Calculations on TiN (001)/HfSiO4 (100) (zircon type) with r2SCAN+rVV10 with HSE06 band edges yield an electron Schottky barrier of 1.69 eV.
With HSE06, we obtain for trigonal HgAlTeI [P3m1, no. 156] a cell volume per atom of 39.9 A^3/atom.
Calculations on orthorhombic TiNbW2N4 [Amm2, no. 38] with HSE06 yield an average DOS within approximately ±0.2 eV of the Fermi level of 0.197 states/eV per atom.
Calculations on cubic OsGe [P213, no. 198] with r²SCAN yield a ρ of 14.78 g cm⁻³, a mean nearest-neighbour (NN) spacing of 2.438 Å, a lattice parameter a of 4.907 Å and an average distance from the Ge site to its 4 nearest neighbors of 2.467 Å.
With r²SCAN, we obtain for tetragonal Mg2NbPt9 [P4/mmm, no. 123] an elastic stiffness constant C11 of 327 GPa, an elastic stiffness constant C12 of 173 GPa, an elastic stiffness constant C13 of 175 GPa, an elastic stiffness constant C33 of 317 GPa, an elastic stiffness constant C44 of 120 GPa and an elastic stiffness constant C66 of 121 GPa.
Calculations on orthorhombic ordered TiSe0.5S0.5 [Imma, no. 74] with PET-OMat-S (machine-learned potential) yield a lowest zone-centre optic mode frequency (negative when imaginary) of -39.07 cm^-1.
With HSE06, we obtain for an interstitial H atom in α-CaSiN2 an E(1-/1+) - E_VBM of 2.82 eV and an E_CBM - E(1-/1+) of 1.93 eV.
With r2SCAN+U and HSE06, we obtain for tetragonal SnVO4 [I41md, no. 109] a position of the strongest infrared absorption band of 93 cm^-1, a maximum IR mode intensity of 4178 km/mol, a total infrared intensity of 9294 km/mol and a maximum polar-mode LO frequency ωLO of 810 cm^-1.
Calculations on monoclinic La6Sb3TeSe2 [C2/m, no. 12] with r2SCAN+rVV10 yield a Te-site Vzz of -3.23 ×10²¹ V/m², an asymmetry parameter η of the Te EFG tensor of 0.61, a Se-site Vzz of -1.91 ×10²¹ V/m² and an asymmetry parameter η of the Se EFG tensor of 0.50.
With HSE06+SOC, we obtain for electrons in the conduction band of calcite-type InBO3 [R-3c, no. 167] a maximum S²σ/τ at 300 K of 2.9 ×10¹⁰ W/(m K² s), a maximum S²σ/τ at 600 K of 8.0 ×10¹⁰ W/(m K² s) and a maximum S²σ/τ at 900 K of 14 ×10¹⁰ W/(m K² s).
Calculations on monoclinic Ba2UCu2As4 [C2/m, no. 12] with r2SCAN+rVV10 yield a plasma energy of 1.38 eV, an RMS Fermi velocity of 1.69 ×10⁵ m/s, a ρ0λ product of 48.7 ×10⁻¹⁶ Ω m², a minimum plasma energy ħω_p of 0.71 eV, a plasma frequency along the direction where it is highest of 2.01 eV and a resistivity–mean free path product along the best axis of 26.7 ×10⁻¹⁶ Ω m².
Calculations on tetragonal MnRhAl2 [I4/mmm, no. 139] with r²SCAN yield a magnetic moment per atom of 0.00 μ_B/atom.
With r²SCAN, we obtain for rhombohedral La2Pd3Si(10-11) surface [R-3m, no. 166] an E_surf of 1.02 J/m^2.
Calculations on monoclinic CoU2F10·8H2O [P21/c, no. 14] with r2SCAN+U+rVV10 yield an E above hull of 0.0 meV per atom, a ρ of 4.31 g cm⁻³ and an energy of formation including the spin-orbit interaction of -2.002 eV per atom. In experiments on CoU2F10·8H2O (P21/c), the density is 4.16 g/cm³ (monoclinic).
Calculations on tetragonal LaCuIn6 [P4/mmm, no. 123] with r²SCAN yield a mean Bader basin volume V_Bader of La of 27.4 Å^3, a mean Bader basin volume V_Bader of Cu of 17.4 Å^3 and a mean Bader basin volume V_Bader of In of 26.0 Å^3.
Calculations on LaMg2Ni3 [P6/mmm] with r²SCAN yield a La 5d partial density of states at the Fermi level per eV per La atom of 0.55, a La 4f partial density of states at the Fermi level per eV per La atom of 0.042 and a Ni 3d partial density of states at the Fermi level per eV per Ni atom of 0.26.
With r²SCAN, we obtain for monoclinic ZrTi2Ni2Pd2As4 [Pm, no. 6] a Pd 4d electron count per atom (filled states) of 9.2, a mean energy of the filled palladium 4d states measured from the Fermi level of -3.80 eV, an As 4s electron count per atom (filled states) of 1.6, a mean energy of the filled arsenic 4s states measured from the Fermi level of -12.16 eV, an As 4p electron count per atom (filled states) of 3.8 and a mean energy of the filled arsenic 4p states measured from the Fermi level of -4.27 eV.
Calculations on cubic Mg3InSe4 [P-43m, no. 215] with r2SCAN+rVV10 yield an In 5s electron count per atom (filled states) of 1.5, a mean energy of the filled indium 5s states measured from the Fermi level of -5.29 eV, an In 5p electron count per atom (filled states) of 1.4, a Se 4p electron count per atom (filled states) of 5.2 and a mean energy of the filled selenium 4p states measured from the Fermi level of -4.34 eV.
With r²SCAN, we obtain for orthorhombic Zr3PdSb7 [Pnma, no. 62] an average QTAIM charge of Zr of 1.46 e, an average QTAIM charge of Pd of -0.57 e and an average QTAIM charge of Sb of -0.54 e.
Calculations on a film of PtGe2 on 3C-SiC (001) with r2SCAN with HSE06 band edges (remark: this method failed its lab check) yield an electron Schottky barrier of 0.47 eV and a hole Schottky barrier of 1.75 eV.
Calculations on monoclinic BiMnSe2Cl [C2/m, no. 12] with r2SCAN+rVV10 yield a formation enthalpy of -0.89 eV per atom.
With r²SCAN, we obtain for orthorhombic Y4Mg2C [Cmmm, no. 65] a worst-axis resistivity scaling figure of merit ρ0 × λ of 117 ×10⁻¹⁶ Ω m².
With PBEsol+SOC, we obtain for orthorhombic TaPt2 [Cmcm, no. 63] an a-axis resistivity at 300 K of 41 μΩ cm, a b-axis resistivity at 300 K of 25 μΩ cm and a c-axis resistivity at 300 K of 22 μΩ cm.
With r²SCAN, we obtain for Ta6RhIr [Pm-3] an intraband plasma frequency Ωp of 3.8 eV, a Fermi velocity vF (rms) of 0.53 ×10⁶ m/s, an ω_log of 16 meV, an Allen–Dynes root-mean-square phonon frequency ω2 of 17 meV, an Eliashberg function moment 2∫ω α²F(ω) dω of 71 meV² and an energy below which phonons contribute 50% of the EPC constant λ of 16 meV.
With HSE06, we obtain for monoclinic C10H11BrClNO3 [P21, no. 4] a computed Eg of 4.76 eV.
Calculations on hexagonal Ac2Zn6Si3 [P-62m, no. 189] with r²SCAN yield a shortest Zn–Zn distance of 2.49 Å, a Zn–Si nearest-neighbor distance of 2.51 Å and an Ac–Si nearest-neighbor distance of 3.24 Å.
With TM, we obtain for Heusler LuCu2In [Fm-3m, no. 225] a cell volume per atom of 16.7 A^3/atom. As measured, it has a volume of 17.24 Å³/atom (diffraction).
With optB86b-vdW, we obtain for tetragonal Hf3Te2 [P4/mnc, no. 128] a formation enthalpy of -0.58 eV per atom.
With rev-vdW-DF2, we obtain for trigonal CoCl3 [P-31m, no. 162] (remark: doubtful: two programs disagree under rev-vdW-DF2) a computed smallest valence-to-conduction band gap at the same k-point of 1.098 eV.
Calculations on Nd3MoO7 [P212121] with r2SCAN+U shifted to the HSE06 gap yield a long-wavelength index of refraction of 2.19, an ε_inf of 4.80, a n(589 nm) of 2.33, an optical anisotropy Δn in the long-wavelength limit of 0.075, a 589 nm birefringence of 0.114 and an E_onset (direct absorption, α = 1/μm) of 2.16 eV.
Calculations on hexagonal Ca3AuAl3Si2 [P-62m, no. 189] with PBEsol yield a lowest zone-centre optic mode frequency (negative when imaginary) of 102.7 cm^-1.
Calculations on Mg4Ta2Pd3Pt3 [Pmma] (2 + 2 superlattice) with PET-MAD-S 1.6 (machine-learned potential) yield a cell volume per atom of 15.8 A^3/atom.